columbite TiO₂
functional: DFT (r2SCAN)
frequency-pressure slope of the highest phonon mode: 4.1 cm-1/GPa
−d ln ω_max/d ln V: 1.13
minimum mode Grüneisen parameter for frequencies at or above 50 cm-1: -0.11
bulk modulus of elasticity: 228 GPa
expt.: bulk modulus = 206 GPa (quasi-hydrostatic compression in a laser-heated diamond anvil cell)

triclinic Ag₂AsPSe₄ in P1
functional: hybrid DFT (HSE06)
theoretical band gap: 2.2 eV

a-N₁₈.₁₈O₄₅.₄₅Si₃₆.₃₆, Si-site Pt, averaged over sites
functional: hybrid DFT (HSE06)
remark: this method failed its lab check in oxides; a learned potential made the glass; HSE06 spreads holes too much in silica
(0/+) defect level above the top of the valence band: 0.26 eV
donor ionization energy (0/+): 5.20 eV
acceptor ionization energy (-/0): 1.80 eV
(-/0) defect level below the bottom of the conduction band: 3.65 eV
(2-/-) defect level above the top of the valence band: 3.32 eV
(2-/-) defect level below the bottom of the conduction band: 2.14 eV

CH4 in I-43m, at 1.5 GPa
functional: HSE06+D3
theoretical band gap: 9.8 eV

BaAl2S4 in I422, at 300 K
functional: r2SCAN+rVV10
frequency below which phonons contribute 50% of κL: 83 cm⁻¹
frequency below which phonons contribute 90% of κL: 258 cm⁻¹

orthorhombic CaAlSi in Cmcm
functional: revTPSS
remark: doubtful: it includes the strain energy of another functional's geometry
formation energy from the elements: -0.4 eV per atom

Mg₅Ga₂/β-Ga₂O₃ (001)
functional: r2SCAN with HSE06 band edges
remark: this method failed its lab check
p-type SBH: 4.32 eV

trigonal InAl₅P₄Bi₂ in P3m1
functional: DFT-PBEsol
lowest q = 0 optical phonon frequency ν_opt (minus sign if imaginary): 10.97 cm⁻¹

monoclinic RbSbB₂O₆ in Cc
functional: DFT (r2SCAN)
remark: signs depend on the cell's orientation
linear EO (Pockels) coefficient r11: 0.58 pm/V
linear EO (Pockels) coefficient r23: 0.53 pm/V
linear EO (Pockels) coefficient r13: -0.46 pm/V
linear EO (Pockels) coefficient r31: -0.44 pm/V
linear EO (Pockels) coefficient r42: 0.36 pm/V
linear EO (Pockels) coefficient r51: -0.35 pm/V

trigonal Ca₃Rh₂H₁₂ in P3̄m1
functional: DFT (r2SCAN)
4d orbital population per Rh atom (occupied states): 8.4
rhodium 4d band centre (filled states only, valence band top at zero): -1.49 eV
1s orbital population per H atom (occupied states): 1.3
hydrogen 1s band centre (filled states only, valence band top at zero): -2.28 eV

BaGa2(P2O7)2 in P-1
functional: DFT (r2SCAN)
shear modulus: 50.6 GPa
modulus of elasticity: 121 GPa
Poisson ratio: 0.19
D_calc: 3.78 g cm⁻³
bulk modulus under hydrostatic loading: 62.9 GPa
universal anisotropy index (5G_V/GR + KV/KR − 6): 0.30

RaSbO2Cl in Cmcm
functional: hybrid DFT (HSE06)
theoretical band gap: 3.8 eV

a-Te₆₀Sb₂₃S₁₁Si₆
functional: r2SCAN with HSE06's shift
remark: a learned potential made the glass; this method failed a lab check: Tauc gap, between like materials
theoretical Tauc gap energy ET: 0.850 eV

orthorhombic CsDyZnTe₃ in Cmcm
functional: hybrid DFT (HSE06)
remark: 4f levels left out
theoretical Eg^dir: 2.15 eV
expt.: band gap = 2.12 eV (orthorhombic, approximate)

monoclinic AlV₃O₉ in C2/c, H interstitial
functional: DD-RSH-CAM
(0/+) defect level above the top of the valence band: 2.74 eV
donor ionization energy (0/+): 3.02 eV

monoclinic La₂MgIr₂ in C2/c
functional: DFT (r2SCAN)
bare Drude plasma energy: 2.28 eV
smallest principal Drude plasma energy ħω_p: 1.90 eV
first (lowest) plasmon energy: 11.43 eV
percentage of solar radiation absorbed by an opaque slab: 47 %
light transmittance τv of a 10 nm layer: 25 %
spectral width of the indefinite-permittivity range: 0.00 eV

B1 PbTe
functional: GW (G0W0@r2SCAN)
theoretical Eg^dir: 1.24 eV
QP weight at the VBM: 0.77
quasiparticle residue at the bottom of the conduction band: 0.79
theoretical fundamental gap including spin–orbit effects: 0.29 eV
theoretical direct gap Eg,dir with spin-orbit coupling included: 0.29 eV
expt.: smallest direct gap = 0.32 eV (rocksalt, 300 K, direct), band gap = 0.3 eV (298 K)

orthorhombic GaHF₄ in Imma
functional: r2SCAN+rVV10
formation energy from the elements: -2.4 eV per atom

rhombohedral RbBiTe₂ in R3̄m
functional: r2SCAN+rVV10 shifted to the HSE06 gap
ordinary-ray index of refraction at a wavelength of 589 nm: 5.07
refractive index for 589 nm light polarised parallel to the c-axis: 3.70

orthorhombic C₈H₅F₆NO₄S₂ in Fdd2
functional: r2SCAN+rVV10
density of states effective mass for electrons: 11 m₀
effective density of states in the conduction band at 300 K: 8.8e+20 cm^-3
CB1–CB2 separation: 0.00 eV
valence-band hole effective mass: 3.7 m₀
hole density-of-states effective mass: 8.5 m₀
effective DOS Nv (T = 300 K): 6.2e+20 cm^-3

diamond (C), S-vacancy complex
functional: hybrid DFT (HSE06)
acceptor ionization energy (-/0): 3.63 eV
(-/0) defect level below the bottom of the conduction band: 1.67 eV
(2-/-) defect level above the top of the valence band: 4.60 eV
(2-/-) defect level below the bottom of the conduction band: 0.71 eV

rhombohedral KAg₂AsBr₆ in R3
functional: r2SCAN+rVV10
formation energy from the elements: -0.7 eV per atom

trigonal Dy₂CBrCl in P3m1
functional: r2SCAN+rVV10
Dy–C nearest-neighbor distance: 2.52 Å
Dy–Cl nearest-neighbor distance: 2.75 Å
Dy–Br nearest-neighbor distance: 2.88 Å

ZrNBr in R-3m, (0001) surface, ending in Br over Zr, from the bulk band edges
functional: hybrid DFT (HSE06)
surface electron affinity χ: 4.4 eV